Simulation summary

Rh2FeAl (space group #123)
functional: DFT-r2SCAN
magnetization M: 0.0 μB/atom

LaIrIn5 (space group #123)
functional: DFT-r2SCAN
electrical resistivity along the a axis at 300 K: 13 micro-ohm cm
resistivity parallel to c at 300 K: 20 micro-ohm cm

DyMo2SbO9 (space group #15), 121Sb Mössbauer parameters
functional: DFT-r2SCAN
isomer shift at Sb nuclei (InSb standard): -3.77 mm/s
Sb quadrupole coupling constant: 17.48 mm/s
Vzz(Sb): -39.9 ×10²¹ V/m²
Sb quadrupolar asymmetry parameter ηQ: 0.06

La2Co3As4 (space group #115)
functional: DFT-r2SCAN
C11: 209 GPa
C12: 58.9 GPa
C13: 69.6 GPa
C33: 142 GPa
C44: 71.9 GPa
C66: 66.8 GPa

CaLiScIn (space group #216)
functional: optB86b-vdW
wavenumber of the lowest-lying optical phonon at the Brillouin zone centre (negative if imaginary): 130.8 cm^-1

ZrSnO4 (space group P2/c), (111) surface, against: InP
functional: DFT-r2SCAN
remark: about 0.4 eV less on a face of like energy
VBM depth below vacuum (semi-local functional): 7.66 eV
surface χ (semilocal DFT): 3.53 eV

Al2SiTe (space group #122), (100)-oriented surface
functional: DFT-r2SCAN
surface formation energy: 0.8 J m⁻²

LaSc2Cu (space group #123)
functional: DFT-r2SCAN
width of the hyperbolic region: 0.00 eV
avg. Im ε_inter for λ from 800 to 2500 nm: 34

BaSrTi2N4 (space group #99)
functional: r²SCAN + spin-orbit coupling
remark: The undoped crystal's own electrons and holes change the coefficient by 10 μV/K or more up to 10¹⁸ per cm³ at 900 K, and the second set's often at heavier doping and lower temperature too. Those values hang on the gap, and on giving electrons and holes the same relaxation time. r2SCAN usually makes a gap too narrow. HSE06 gives these bands a gap of 1.83 eV
600 K thermoelectric power (TEP) without doping: -487 uV/K
900 K thermoelectric power (TEP) without doping: -279 uV/K

CuAlxIn1−xS2 (x = 0.875) (space group #122), chemically disordered alloy
functional: DFT-r2SCAN
mixing enthalpy: 4.3 meV atom⁻¹
symmetric Margules parameter W: 0.156 eV per shared site
D_calc: 3.68 g/cm^3
excess volume relative to Vegard's law: 0.0 %

Ca3Rh2Zn (space group #167)
functional: DFT-r2SCAN
mean Bader effective charge QB of Ca: 1.31 e
mean Bader effective charge QB of Rh: -1.65 e
mean Bader effective charge QB of Zn: -0.63 e

trirutile ZnSb2O6, Zn_Sb defect, in the growth that favours it most
functional: r²SCAN with HSE06 band edges
formation energy E_f of the defect with charge -3 for a Fermi level at the top of the valence band: 11.05 eV

AlGaAs2 (001)/Sc3Si5 interface
functional: DFT-r2SCAN
interface energy per unit area: 0.25 J m⁻²

ZnGa4As4S (space group #160)
functional: HSE06 with spin-orbit coupling where it matters, at 300 K
valence-band DOS effective mass md* from HSE06: 0.46 mₑ

Pt5Zn2Si (space group #55)
functional: DFT-r2SCAN
Pt 5d projected DOS at the Fermi level (states/eV per Pt atom): 0.15
Zn 3d projected DOS at the Fermi level (states/eV per Zn atom): 0.005
Si 3p projected DOS at the Fermi level (states/eV per Si atom): 0.19

Rb6AgI5 (space group #12)
functional: r²SCAN+rVV10
mean Bader effective charge QB of Rb: 0.81 e
mean Bader effective charge QB of Ag: -0.74 e
mean Bader effective charge QB of I: -0.83 e

KAgCl2 (space group #14)
functional: r²SCAN+rVV10 shifted to the HSE06 gap
direct optical absorption onset E_onset at 1 μm⁻¹: 3.83 eV
computed offset of the absorption onset above the band gap: 0.18 eV
direct optical absorption onset E_onset at 10 μm⁻¹: 5.04 eV
linear absorption coefficient (direct transitions, 589 nm): 0.00 per μm
ideal solar conversion efficiency of a 0.5 micron thick PV cell without phonon-assisted absorption: 0.2 %

ScHfPt4Al2 (space group #187)
functional: DFT-r2SCAN
electronic density of states at the Fermi level N(EF): 0.55 per eV per atom

Pt (111) on a MoO2 (010) substrate
functional: r²SCAN+rVV10
interfacial separation: 1.91 Å

Ba2In2Si3O10S (space group #29)
functional: DFT-r2SCAN
VB1–VB2 splitting: 0.00 eV

Li3Tl3CrBr8 (space group #12)
functional: r²SCAN+U+rVV10
magnetization M: 0.3 μB/atom

Sr2MgBiP (space group Cmc21)
functional: r²SCAN+rVV10
size of the Bi NMR quadrupolar coupling CQ: 193 MHz
highest nuclear quadrupole resonance frequency of bismuth: 30.2 MHz
Vzz(P): 3.04 ×10²¹ V/m²
P quadrupolar asymmetry parameter ηQ: 0.06

CrThS3 (space group #62), (100)-oriented surface, 2 S termination above Th and S
functional: DFT-r2SCAN
surface formation energy: 0.8 J m⁻²

BaIrIn4 (space group #51)
functional: rev-vdW-DF2
mean atomic volume: 25 Å3/atom
expt.: volume 25.03 Å³/atom (273 K, diffraction)

CaLaAgSe3 (space group #11)
functional: r²SCAN+rVV10
distance to the convex hull: 87 meV atom⁻¹
cohesive energy: 4.67 eV per atom
D_calc: 5.44 g/cm^3

ScZr4Ti (space group #2)
functional: DFT-r2SCAN
size of the Ti NMR quadrupolar coupling CQ: 10.2 MHz
highest nuclear quadrupole resonance frequency of titanium: 1.98 MHz

orthorhombic Ba2In2O5 (100) grown on trigonal Ba3MgNb2O9 (10-12)
functional: r²SCAN+rVV10 with HSE06 band edges
valence band offset Ev(Ba2In2O5) − Ev(Ba3MgNb2O9): 2.05 eV
conduction band offset Ec(Ba2In2O5) − Ec(Ba3MgNb2O9): -0.03 eV

Cs2CuAuF8 (space group #71)
functional: r²SCAN+U
ΔEf: -2.0 eV per atom

BaNi4Si12 (space group #204)
functional: DFT-r2SCAN
computed bandgap energy: 0.0 eV

NaSrScF6 (space group P-31c)
functional: DFT-r2SCAN
electron DOS effective mass: 23 mₑ
effective density of states at the conduction band edge at 300 K: 2.8e+21 cm⁻³
gap to the next-higher conduction band: 0.00 eV
hole effective mass: 27 mₑ
density of states effective mass of holes: 37 mₑ
effective density of states at the valence band edge at 300 K: 5.5e+21 cm⁻³

Mg2NiIrO6 (space group #14)
functional: r²SCAN+U
slope of ln(magnetic moment) vs. ln(volume): 0.53
inverse volume compressibility: 160 GPa

CaFAt (space group #129), 2D form, 3 layers
functional: r²SCAN+D3(BJ)
cleavage energy Ecl: 0.3 J m⁻²